DFT results

compound & space group & system & measured & method & remark & result \\
\hline
SnGa$_2$Ni$_2$ & P$\bar{3}$m1, No. 164 & - & - & PBE & - & volume 15.9 Å³ per atom \\
HgNa$_4$P$_2$ & R$\bar{3}$m, No. 166 & - & highest zone-centre phonon = 350 cm⁻¹ (powder, far-infrared absorption) & r2SCAN+rVV10 & without LO-TO splitting & top optical phonon 346 cm⁻¹ \\
Tl$_2$LuLi & P4/mmm, No. 123 & - & - & PBEsol with the coupling to phonons & - & Sommerfeld coefficient γ 4.73 mJ/(mol K²) \\
OsNaO$_3$ & Pm$\bar{3}$m, No. 221 & - & - & r2SCAN linear response & - & magnon bandwidth by linear response 295 meV; Curie-Weiss temperature by linear response -771 K; magnon speed by linear response 88.1 km/s \\
Be$_6$Ni$_{12}$Ba & R$\bar{3}$m, No. 166 & (10$\bar{1}$1) facet, spin-unpolarized & - & r2SCAN & - & surface energy 1.92 J/m² \\
Re$_3$W$_9$Hf$_4$Y$_2$ & P$\bar{3}$m1, No. 164 & (0001) facet, different surface termination & - & PBE & - & surface energy 2.24 J/m² \\
Pd & Fm-3m & at 5 GPa & Pd (Fm-3m) at ambient pressure: volume = 14.75 Å³/atom (diffraction) & GFN1-xTB (tight binding) & - & volume 15.3 Å³ per atom \\
Cs2FeO(PO4) & Cc & - & - & r2SCAN+U & - & density 4.13 g/cm³; energy above competing phases 0 meV/atom \\
gamma-copper(I) chloride & - & - & band gap = 3.3 eV & optB86b-vdW & - & theoretical band gap 0.59 eV \\
Ge$_3$Si$_7$O$_{20}$ & I$\bar{4}$, No. 82 & - & - & r2SCAN & - & volume 15.0 Å³ per atom \\
zinc-blende ZnS & F-43m & +2% biaxial strain in the (001) plane & unstrained ZnS (F-43m): thermal conductivity = 27 W/(m K) (300 K); unstrained ZnS (cubic, F-43m): thermal conductivity = 0.27 W/(cm K) (300 K); unstrained ZnS (sphalerite, F-43m): thermal conductivity = 26.6 W/(m K) & PET-OMAD-S (machine-learned potential) & - & mean lattice thermal conductivity at 300 K 39.33 W/(m K); lattice thermal conductivity across the c axis at 300 K 38.81 W/(m K); lattice thermal conductivity along the c axis at 300 K 40.35 W/(m K); mean lattice thermal conductivity at 300 K with a single isotope of each element 44.38 W/(m K) \\
Ir$_3$ThB$_2$ & P6/mmm, No. 191 & - & - & r2SCAN+rVV10 & - & density 16.62 g/cm³; cohesive energy 7.70 eV/atom; states at Fermi level 0.304 per eV per atom \\
indium monosulfide & I4/mmm, No. 139 & - & InS (orthorhombic, Pnnm): electron mass = 0.4 m_e & r2SCAN+rVV10 & - & density-of-states mass of the electrons 0.83 mₑ; electron mass in the lightest direction 0.14 mₑ; electron mass in the heaviest direction 0.95 mₑ; electrons' distance to the next band at their edge 4.08 eV; density-of-states mass of the holes 0.73 mₑ; hole mass in the lightest direction 0.22 mₑ \\
Mo$_2$CCl$_2$ & R$\bar{3}$m, No. 166 & - & - & optB86b-vdW & - & net moment 0.00 μB per atom \\
Sc$_3$Li$_2$NaF$_{12}$ & P3, No. 143 & - & - & r2SCAN & - & net moment 0.00 μB per atom \\
AlBaGeH & P3m1, No. 156 & P = 2 GPa & - & PET-MAD-S 1.6 (machine-learned potential) & - & lowest optical phonon at the zone centre (negative if imaginary) 118.7 cm⁻¹ \\
Ba5Ga5Sn & P-6m2 & - & - & r2SCAN & - & volume 31.4 Å³ per atom \\
Th$_2$La & I4/mmm, No. 139 & - & - & isotropic Eliashberg theory in r2SCAN & - & superconducting temperature by isotropic Eliashberg theory in r2SCAN 9.6 K \\
Ga$_3$Ca & Cmcm, No. 63 & - & - & r2SCAN+rVV10 & - & energy of formation -0.50 eV per atom \\
Ba2CaAs2 & Ibam & - & - & PBE & - & volume 36.1 Å³ per atom \\
GaTi & I4$_1$/amd, No. 141 & - & - & r2SCAN & - & energy of formation -0.49 eV per atom \\
defect chalcopyrite In$_2$HgTe$_4$ & - & - & - & HSEsol & - & energy of formation -0.40 eV per atom \\
calcite-type aluminum orthoborate & - & - & - & PBEsol & - & lowest optical phonon at the zone centre (negative if imaginary) 314.1 cm⁻¹; mean lattice thermal conductivity at 300 K 42.19 W/(m K); lattice thermal conductivity across the c axis at 300 K 42.99 W/(m K); lattice thermal conductivity along the c axis at 300 K 40.58 W/(m K); mean lattice thermal conductivity at 300 K with a single isotope of each element 42.78 W/(m K) \\
Cu$_3$Li$_5$Se$_4$ & P$\bar{4}$3m, No. 215 & - & - & r2SCANh & - & volume 16.6 Å³ per atom \\